First-principles data

SnTe₃O₈ (#206) was studied in r2SCAN, where its optical dielectric constant equals 4.24, its ionic permittivity equals 60.2, its refractive index equals 2.06, its Δn equals 0.000, its electronic zero-frequency reflectivity R(0) equals 0.120 and its electronic polarizability equals 22.1 Å³ per formula unit.

Within HSE06, K2NaMoF6 (Fm-3m) is found to have an optical dielectric constant of 2.06, a refractive index of 1.44, a Δn of 0.000, an electronic zero-frequency reflectivity R(0) of 0.032 and an electronic polarizability of 9.57 Å³ per formula unit.

CH3Cl3Te (P21/c) was studied in r²SCAN and r²SCAN+rVV10, where its optical dielectric constant equals 3.51, its ionic permittivity equals 3.89, its refractive index equals 1.87, its Δn equals 0.225, its electronic zero-frequency reflectivity R(0) equals 0.092 and its electronic polarizability equals 16.0 Å³ per formula unit.

As measured, SiC (α) has an electronic permittivity of 6.7 (from n squared). 27R-SiC was studied in r²SCANh, where its optical dielectric constant equals 6.38, its minimum optical phonon frequency at q = 0 equals 104 cm-1 and its ω_max(Γ) with LO–TO splitting equals 995 cm-1.

Within r²SCAN and r²SCAN+rVV10, Mg2SnSiAs4 (I-4) is found to have an optical dielectric constant of 9.18, an ionic permittivity of 2.31, a refractive index of 3.03, a Δn of 0.107, an electronic zero-frequency reflectivity R(0) of 0.254 and an electronic polarizability of 35.3 Å³ per formula unit.

Within r²SCAN+U, monoclinic Y₂MoO₆ is found to have an optical dielectric constant of 4.36, a minimum optical phonon frequency at q = 0 of 93 cm-1, an ω_max(Γ) with LO–TO splitting of 880 cm-1, a lowest polar phonon frequency of 93 cm-1 and a zero-frequency birefringence of 1.00.

Within HSE06, AgAlGeSe₄ (#82) is found to have an optical dielectric constant of 6.64, a refractive index of 2.58, a Δn of 0.011, an electronic zero-frequency reflectivity R(0) of 0.194 and an electronic polarizability of 27.1 Å³ per formula unit.

Ge2OF2 (C2/m) was studied in HSE06, where its optical dielectric constant equals 3.57, its refractive index equals 1.89, its Δn equals 0.094, its electronic zero-frequency reflectivity R(0) equals 0.095 and its electronic polarizability equals 8.69 Å³ per formula unit.

Within r²SCAN+U and HSE06, CrVF₅ (#15) is found to have an optical dielectric constant of 2.44, an ionic permittivity of 4.18, a refractive index of 1.56, a Δn of 0.084, an electronic zero-frequency reflectivity R(0) of 0.048 and an electronic polarizability of 7.08 Å³ per formula unit.

Na₄PuO₄(OH)₃·2H₂O (#2) was studied in HSE06, where its optical dielectric constant equals 2.46, its refractive index equals 1.57, its Δn equals 0.056, its electronic zero-frequency reflectivity R(0) equals 0.049 and its electronic polarizability equals 17.8 Å³ per formula unit.

CaSiF₆ (#225) was studied in HSE06, where its optical dielectric constant equals 1.75, its refractive index equals 1.32, its Δn equals 0.000, its electronic zero-frequency reflectivity R(0) equals 0.019 and its electronic polarizability equals 5.81 Å³ per formula unit.

Within HSE06, CuP₂O₆ (#15) is found to have an optical dielectric constant of 2.70, a refractive index of 1.64, a Δn of 0.069, an electronic zero-frequency reflectivity R(0) of 0.059 and an electronic polarizability of 9.27 Å³ per formula unit.

In experiments on BeO (P63mc), the electronic permittivity is 3 (optical dielectric constant). Within r2SCAN, bromellite (BeO) is found to have an optical dielectric constant of 2.95, a minimum optical phonon frequency at q = 0 of 340 cm-1 and an ω_max(Γ) with LO–TO splitting of 1112 cm-1.

Within HSE06, Cu₂MnSnTeSe₃ (#8) is found to have an optical dielectric constant of 8.80, a refractive index of 2.97, a Δn of 0.186, an electronic zero-frequency reflectivity R(0) of 0.246 and an electronic polarizability of 34.0 Å³ per formula unit.

Experimentally, CuAlO2 (R-3m) has an electronic permittivity of 5.1 (single crystal, in the basal plane, fit to refractive-index dispersion from interference fringes). 3R-CuAlO₂ was studied in HSE06, where its optical dielectric constant equals 4.58, its refractive index equals 2.14, its Δn equals 0.263, its electronic zero-frequency reflectivity R(0) equals 0.132 and its electronic polarizability equals 5.14 Å³ per formula unit.

Within r2SCAN, Sr₃Lu₂O₆ (#139) (remark: has imaginary modes) is found to have an optical dielectric constant of 3.68, a refractive index of 1.92, a Δn of 0.031, an electronic zero-frequency reflectivity R(0) of 0.099, an electronic polarizability of 20.3 Å³ per formula unit and a highest infrared-active longitudinal optical mode frequency of 704 cm-1.

BaLa₄Si₃O₁₃ (#173) was studied in r2SCAN, where its optical dielectric constant equals 3.53, its ionic permittivity equals 16.8, its refractive index equals 1.88, its Δn equals 0.026, its electronic zero-frequency reflectivity R(0) equals 0.093 and its electronic polarizability equals 33.2 Å³ per formula unit.

Within r²SCAN+U and HSE06, MnAsO₄ (#14) is found to have an optical dielectric constant of 3.82, an ionic permittivity of 5.74, a refractive index of 1.95, a Δn of 0.115, an electronic zero-frequency reflectivity R(0) of 0.104 and an electronic polarizability of 8.35 Å³ per formula unit.

SnGe₂O₆ (#15) was studied in r2SCAN, where its optical dielectric constant equals 3.29, its ionic permittivity equals 4.64, its refractive index equals 1.81, its Δn equals 0.008, its electronic zero-frequency reflectivity R(0) equals 0.084 and its electronic polarizability equals 12.4 Å³ per formula unit.

Within r²SCAN and r²SCAN+rVV10, Mg3ZnSe4 (P-43m) is found to have an optical dielectric constant of 4.70, an ionic permittivity of 2.58, a refractive index of 2.17, a Δn of 0.000, an electronic zero-frequency reflectivity R(0) of 0.136 and an electronic polarizability of 26.5 Å³ per formula unit.

Fe₃O₂(BO₃) (#55) was studied in HSE06, where its optical dielectric constant equals 4.85, its refractive index equals 2.20, its Δn equals 0.283, its electronic zero-frequency reflectivity R(0) equals 0.141 and its electronic polarizability equals 12.1 Å³ per formula unit.

olivine Li₂ZnCl₄ was studied in HSE06, where its optical dielectric constant equals 2.80, its refractive index equals 1.67, its Δn equals 0.040, its electronic zero-frequency reflectivity R(0) equals 0.063 and its electronic polarizability equals 12.8 Å³ per formula unit.

Within HSE06, K₂MgMo₂O₈·2H₂O (#2) is found to have an optical dielectric constant of 2.64, a refractive index of 1.62, a Δn of 0.047, an electronic zero-frequency reflectivity R(0) of 0.057 and an electronic polarizability of 21.0 Å³ per formula unit.

Mg₂Al₂Se₅ (#164) was studied in r²SCAN and r²SCAN+rVV10, where its optical dielectric constant equals 5.38, its ionic permittivity equals 4.05, its refractive index equals 2.32, its Δn equals 0.038, its electronic zero-frequency reflectivity R(0) equals 0.158 and its electronic polarizability equals 29.5 Å³ per formula unit.